| Formula | Symmetry | Theory | Theoretical minimum direct energy gap [eV] | expt. |
|---|---|---|---|---|
| Na3Ca2SbO6 | C2/m | DFT (r2SCAN) | 3.72 | - |
| M-yttrium tantalate | C2/c | hybrid DFT (HSE06) | 5.92 | optical gap 5.0 eV (single crystal, absorption edge from Tauc plots of polarized transmittance) |